First-principles data

formula & space group & system & functional & remark & result & experiment \\
\hline
Ca$_{3}$C$_{3}$Se & P$\bar{6}$m2 & temperature: 300 K & r2SCAN & - & lattice heat conductivity 2.0 W/m·K; isotopically pure lattice thermal conductivity 2.1 W/m·K; lattice thermal conductivity including grain-boundary scattering (100 nm grains) 1.8 W/m·K; lattice thermal diffusivity α$_{L}$ 1.2 mm²/s; isochoric heat capacity Cv 1.73 MJ/(m³ K); heat-capacity-weighted phonon–phonon linewidth in per cent of frequency 5.7 & - \\
CoV$_{2}$S$_{6}$ & C2/m & temperature: 300 K & r2SCAN+rVV10 & metallic, and in good metals electrons carry most of the heat; the lattice part leaves out scattering by electrons, so may be too high & lattice heat conductivity 19 W/m·K; isotopically pure lattice thermal conductivity 19 W/m·K; lattice thermal conductivity including grain-boundary scattering (100 nm grains) 10 W/m·K; lattice thermal diffusivity α$_{L}$ 8.9 mm²/s; isochoric heat capacity Cv 2.09 MJ/(m³ K); heat-capacity-weighted phonon–phonon linewidth in per cent of frequency 0.79 & - \\
MgSn$_{2}$O$_{3}$ & Pnma & temperature: 600 K & r2SCAN & - & lattice heat conductivity 2.1 W/m·K; isotopically pure lattice thermal conductivity 2.1 W/m·K; lattice thermal conductivity including grain-boundary scattering (100 nm grains) 1.7 W/m·K; lattice thermal diffusivity α$_{L}$ 0.82 mm²/s; isochoric heat capacity Cv 2.51 MJ/(m³ K); heat-capacity-weighted phonon–phonon linewidth in per cent of frequency 7.1 & - \\
GdCuO$_{2}$ & P6$_{3}$/mmc & temperature: 600 K & r2SCAN & - & lattice heat conductivity 7.1 W/m·K; isotopically pure lattice thermal conductivity 7.1 W/m·K; lattice thermal conductivity including grain-boundary scattering (100 nm grains) 4.2 W/m·K; lattice thermal diffusivity α$_{L}$ 2.9 mm²/s; isochoric heat capacity Cv 2.45 MJ/(m³ K); heat-capacity-weighted phonon–phonon linewidth in per cent of frequency 6.5 & - \\
Ni$_{2}$ZrSnO$_{6}$ & R3 & temperature: 300 K & r2SCAN+U & - & lattice heat conductivity 13 W/m·K; isotopically pure lattice thermal conductivity 13 W/m·K; lattice thermal conductivity including grain-boundary scattering (100 nm grains) 6.9 W/m·K; lattice thermal diffusivity α$_{L}$ 4.6 mm²/s; isochoric heat capacity Cv 2.87 MJ/(m³ K); heat-capacity-weighted phonon–phonon linewidth in per cent of frequency 1.6 & - \\
K$_{2}$Na$_{4}$Be$_{2}$O$_{5}$ & P4$_{2}$/mnm & temperature: 300 K & r2SCAN & - & lattice heat conductivity 3.2 W/m·K; isotopically pure lattice thermal conductivity 3.2 W/m·K; lattice thermal conductivity including grain-boundary scattering (100 nm grains) 2.5 W/m·K; lattice thermal diffusivity α$_{L}$ 1.3 mm²/s; isochoric heat capacity Cv 2.42 MJ/(m³ K); heat-capacity-weighted phonon–phonon linewidth in per cent of frequency 3.3 & - \\
Nd$_{3}$AgSiS$_{7}$ & P6$_{3}$ & temperature: 600 K & r2SCAN & - & lattice heat conductivity 1.2 W/m·K; isotopically pure lattice thermal conductivity 1.3 W/m·K; lattice thermal conductivity including grain-boundary scattering (100 nm grains) 1.1 W/m·K; lattice thermal diffusivity α$_{L}$ 0.69 mm²/s; isochoric heat capacity Cv 1.82 MJ/(m³ K); heat-capacity-weighted phonon–phonon linewidth in per cent of frequency 4.0 & - \\
MgNi2O3 & Immm & at 300 K & r2SCAN+U & - & lattice heat conductivity 35 W/m·K; isotopically pure lattice thermal conductivity 36 W/m·K; lattice thermal conductivity including grain-boundary scattering (100 nm grains) 14 W/m·K; lattice thermal diffusivity α$_{L}$ 9.9 mm²/s; isochoric heat capacity Cv 3.54 MJ/(m³ K); heat-capacity-weighted phonon–phonon linewidth in per cent of frequency 1.1 & - \\
Li$_{2}$ZnSiO$_{4}$ & P2$_{1}$/c & temperature: 600 K & r2SCAN & - & phonon thermal conductivity along the a axis 4.8 W/m·K; b-direction phonon thermal conductivity k$_{ph}$ 4.1 W/m·K; lattice part of the thermal conductivity along c 4.7 W/m·K & - \\
Ba2Sb2O7 & Imma & at 300 K & r2SCAN & - & phonon thermal conductivity along the a axis 3.1 W/m·K; b-direction phonon thermal conductivity k$_{ph}$ 3.3 W/m·K; lattice part of the thermal conductivity along c 2.6 W/m·K & - \\
Ba6Mg7F26 & Immm & at 300 K & r2SCAN & - & lattice heat conductivity 1.1 W/m·K; isotopically pure lattice thermal conductivity 1.1 W/m·K; lattice thermal conductivity including grain-boundary scattering (100 nm grains) 1.1 W/m·K; lattice thermal diffusivity α$_{L}$ 0.43 mm²/s; isochoric heat capacity Cv 2.61 MJ/(m³ K); heat-capacity-weighted phonon–phonon linewidth in per cent of frequency 6.5 & - \\
Ca2SnO2S2 & C2/m & at 600 K & r2SCAN & - & lattice heat conductivity 1.9 W/m·K; isotopically pure lattice thermal conductivity 1.9 W/m·K; lattice thermal conductivity including grain-boundary scattering (100 nm grains) 1.6 W/m·K; lattice thermal diffusivity α$_{L}$ 0.86 mm²/s; isochoric heat capacity Cv 2.19 MJ/(m³ K); heat-capacity-weighted phonon–phonon linewidth in per cent of frequency 6.4 & - \\
Bi4O3(BO3)2 & P21/c & at 300 K & r2SCAN & - & phonon thermal conductivity along the a axis 0.96 W/m·K; b-direction phonon thermal conductivity k$_{ph}$ 1.0 W/m·K; lattice part of the thermal conductivity along c 0.93 W/m·K & - \\
calciotantite (CaTa$_{4}$O$_{11}$) & - & temperature: 600 K & r2SCAN & - & phonon thermal conductivity along the a axis 1.4 W/m·K; b-direction phonon thermal conductivity k$_{ph}$ 1.4 W/m·K; lattice part of the thermal conductivity along c 2.3 W/m·K & - \\
ordered In$_{0.5}$Al$_{0.5}$Sb & P$\bar{4}$m2 & temperature: 300 K & r2SCAN+rVV10 & - & lattice heat conductivity 16 W/m·K; isotopically pure lattice thermal conductivity 16 W/m·K; lattice thermal conductivity including grain-boundary scattering (100 nm grains) 6.2 W/m·K; lattice thermal diffusivity α$_{L}$ 13 mm²/s; isochoric heat capacity Cv 1.23 MJ/(m³ K); heat-capacity-weighted phonon–phonon linewidth in per cent of frequency 0.57 & - \\
BaTi2F10 & C2/c & at 300 K & r2SCAN & - & lattice heat conductivity 1.2 W/m·K; isotopically pure lattice thermal conductivity 1.2 W/m·K; lattice thermal conductivity including grain-boundary scattering (100 nm grains) 1.1 W/m·K; lattice thermal diffusivity α$_{L}$ 0.48 mm²/s; isochoric heat capacity Cv 2.47 MJ/(m³ K); heat-capacity-weighted phonon–phonon linewidth in per cent of frequency 6.4 & - \\
CdZnTe2 & Cm & at 300 K & r2SCAN+rVV10 & - & phonon thermal conductivity along the a axis 4.5 W/m·K; b-direction phonon thermal conductivity k$_{ph}$ 5.1 W/m·K; lattice part of the thermal conductivity along c 4.9 W/m·K & Cd0.5Zn0.5Te (alloy, F-43m): thermal conductivity = 2.473 W/(m K) (295 K, photopyroelectric diffusivity and effusivity) \\
SrMnRhO6 & P312 & at 300 K & r2SCAN & - & phonon thermal conductivity along the a axis 7.7 W/m·K; b-direction phonon thermal conductivity k$_{ph}$ 7.7 W/m·K; lattice part of the thermal conductivity along c 3.8 W/m·K & - \\
Sr$_{2}$NbN$_{3}$ & C2/c & temperature: 600 K & r2SCAN & - & lattice heat conductivity 1.4 W/m·K; isotopically pure lattice thermal conductivity 1.4 W/m·K; lattice thermal conductivity including grain-boundary scattering (100 nm grains) 1.3 W/m·K; lattice thermal diffusivity α$_{L}$ 0.64 mm²/s; isochoric heat capacity Cv 2.19 MJ/(m³ K); heat-capacity-weighted phonon–phonon linewidth in per cent of frequency 5.8 & - \\
ordered MgTe$_{0.75}$S$_{0.25}$ & Pmm2 & temperature: 300 K & r2SCAN+rVV10 & - & lattice heat conductivity 7.9 W/m·K; isotopically pure lattice thermal conductivity 8.2 W/m·K; lattice thermal conductivity including grain-boundary scattering (100 nm grains) 4.0 W/m·K; lattice thermal diffusivity α$_{L}$ 6.2 mm²/s; isochoric heat capacity Cv 1.27 MJ/(m³ K); heat-capacity-weighted phonon–phonon linewidth in per cent of frequency 0.86 & - \\
Zn$_{2}$Sn$_{2}$As$_{3}$N & C2 & temperature: 300 K & r2SCAN & - & phonon thermal conductivity along the a axis 10 W/m·K; b-direction phonon thermal conductivity k$_{ph}$ 9.4 W/m·K; lattice part of the thermal conductivity along c 9.5 W/m·K & - \\
Ca$_{2}$MgFe(CO$_{3}$)$_{4}$ & P$\bar{1}$ & temperature: 600 K & r2SCAN+U & - & phonon thermal conductivity along the a axis 2.5 W/m·K; b-direction phonon thermal conductivity k$_{ph}$ 2.0 W/m·K; lattice part of the thermal conductivity along c 2.2 W/m·K & - \\
Sr$_{8}$Fe$_{2}$Ru$_{2}$O$_{13}$ & C2/m & temperature: 300 K & r2SCAN+U & - & phonon thermal conductivity along the a axis 3.5 W/m·K; b-direction phonon thermal conductivity k$_{ph}$ 3.9 W/m·K; lattice part of the thermal conductivity along c 3.9 W/m·K & - \\
GeIrTe & P2$_{1}$/c & temperature: 600 K & r2SCAN & - & lattice heat conductivity 9.1 W/m·K; isotopically pure lattice thermal conductivity 9.3 W/m·K; lattice thermal conductivity including grain-boundary scattering (100 nm grains) 5.8 W/m·K; lattice thermal diffusivity α$_{L}$ 4.6 mm²/s; isochoric heat capacity Cv 2.01 MJ/(m³ K); heat-capacity-weighted phonon–phonon linewidth in per cent of frequency 0.68 & - \\